RuB₂(100) surface (space group Pmmn, orthorhombic), slab thickness = 14.3 Å | GAM | work function 4.88 eV
Tl3NbSe3S (space group R3m) | r²SCAN+rVV10 | electron density of states mass 4.5 m_e | effective density of conduction states at 300 K 2.4e+20 per cm³ | distance to the next conduction band 0.00 eV | hole mass 0.66 m_e | hole density of states mass 1.6 m_e | effective density of valence states at 300 K 5.2e+19 per cm³
SrLa₂Zn (space group P4/mmm, tetragonal) | DFT-r2SCAN | field gradient Vzz (Sr) -2.27 ×10²¹ V/m² | field gradient's asymmetry (Sr) 0.00 | quadrupole coupling size (Sr) 16.7 MHz | highest NQR line (Sr) 2.79 MHz | field gradient Vzz (La) 10.1 ×10²¹ V/m² | field gradient's asymmetry (La) 0.00
C₃H₈INO₂ (space group P2₁/c, monoclinic) | r²SCAN+rVV10 shifted to the HSE06 gap | refractive index at 589 nm (along b) 1.67 | refractive index at 589 nm (at 36° from a) 1.68 | refractive index at 589 nm (at 18° from c) 1.69
CuInMo₂O₈ (space group C2/c, monoclinic) | r²SCAN with spin–orbit coupling (remark: The undoped crystal's own electrons and holes change the coefficient by 10 μV/K or more up to 10¹⁹ per cm³ at 600 K and up to 10²⁰ at 900 K, and the second set's often at heavier doping and lower temperature too. Those values, of which some even have their sign reversed, hang on the gap, and on giving electrons and holes the same relaxation time. r2SCAN usually makes a gap too narrow. HSE06 gives these bands a gap of 1.18 eV) | undoped conductivity over relaxation time (best conducting, 300 K) 0.00032 ×10¹⁸ per Ω m s | undoped conductivity over relaxation time (best conducting, 600 K) 0.11 ×10¹⁸ per Ω m s | undoped conductivity over relaxation time (best conducting, 900 K) 0.90 ×10¹⁸ per Ω m s | undoped conductivity over relaxation time (second, 300 K) 0.00020 ×10¹⁸ per Ω m s | undoped conductivity over relaxation time (second, 600 K) 0.071 ×10¹⁸ per Ω m s | undoped conductivity over relaxation time (second, 900 K) 0.54 ×10¹⁸ per Ω m s
Sr₃GaAlSi₂ (space group Imm2, orthorhombic) | DFT-r2SCAN | electrons per atom (filled shells, Si 3p) 3.7 | band centre from the Fermi level (filled shells, Si 3p) -2.08 eV
Tl2LaPuSe4 (space group P2/m) | r²SCAN+rVV10 | electron effective mass 24.00 m_e
LaNi₆Al₆ (space group Immm, orthorhombic) | DFT-r2SCAN | absorption of a small sphere in water (400 to 700 nm) 17 μm²/μm³ | absorption of a small sphere in water (700 to 1350 nm) 4.5 μm²/μm³
a-Zn₀.₅₆In₀.₂₄Si₀.₂Ox | r²SCAN+rVV10 (remark: a learned potential made the glass) | mean Born charge (In) 3.18 e | mean Born charge (O) -1.95 e | mean Born charge (Si) 3.23 e | mean Born charge (Zn) 2.10 e
Y₈GaP₃Te₄ (space group R3̄m, rhombohedral) | r²SCAN+rVV10 | resistivity times mean free path along worst axis 42.2 ×10⁻¹⁶ Ω m²
GaAs, C_As–In_Ga complex | DFT-r2SCAN | binding energy (positive if they attract) (C_As(-1) + In_Ga(0) → C_As–In_Ga(-1)) 0.13 eV
Y₂Te (space group Pnma, orthorhombic) | r²SCAN+rVV10 | magnetisation 0.031 T | spin polarisation at Fermi level 22 %
V₁₂RhPt₃ (space group Pmmm, orthorhombic) | DFT-r2SCAN | resistivity times mean free path along worst axis 18.3 ×10⁻¹⁶ Ω m²
HfTiGe₂O₈ (space group I4̄m2, tetragonal) | DFT-r2SCAN | electron effective mass 5.00 m_e
LuAlCl6 (space group C2) | r²SCAN+D3(BJ)-ATM+SOC (remark: doubtful) | hole mass (harmonic mean over directions) 1.833 m_e
Ba₂Ir₂Zn (space group Immm, orthorhombic) | DFT-PBEsol | resistivity at 300 K 66.5 μΩ cm
AgTlSnF6 (space group P312) | LAK | computed band gap 3.14 eV
ordered Mg₀.₅Hg₀.₅Se (space group Cm, monoclinic) | DFT-r2SCAN | density 5.711 g/cm³ | mean distance to the nearest neighbour 2.596 Å | lattice constant a 14.24 Å | lattice constant b 4.309 Å | lattice constant c 7.376 Å | β of the conventional cell 100.3 °
Mg₄Pd₅Au₄ (space group I4/m, tetragonal) | DFT-r2SCAN | resistivity times mean free path along worst axis 14.7 ×10⁻¹⁶ Ω m²
Pd3In (space group Fm-3m) | PET-OMat-S (machine-learned potential) (remark: without LO-TO splitting) | highest zone-center phonon 172 cm-1
Au₅Ag₆Sn (space group Immm, orthorhombic) | DFT-PBEsol | formation energy -0.07 eV/atom
Ru2ZrSi (space group Fm-3m), electrons | HSE06 with spin–orbit coupling | Seebeck coefficient at 600 K (doping 1e+18 per cm³) -761 μV/K | Seebeck coefficient at 600 K (doping 1e+19 per cm³) -565 μV/K | Seebeck coefficient at 600 K (doping 1e+20 per cm³) -368 μV/K | Seebeck coefficient at 600 K (doping 1e+21 per cm³) -175 μV/K
khibinskite (K₂ZrSi₂O₇) | DFT-r2SCAN | volume 14.1 Å³/atom [lab value: volume 14.20 Å³/atom (diffraction)]
Ti2Te3 (space group R-3) | r²SCAN with spin–orbit coupling | spin magnetisation 0.08 T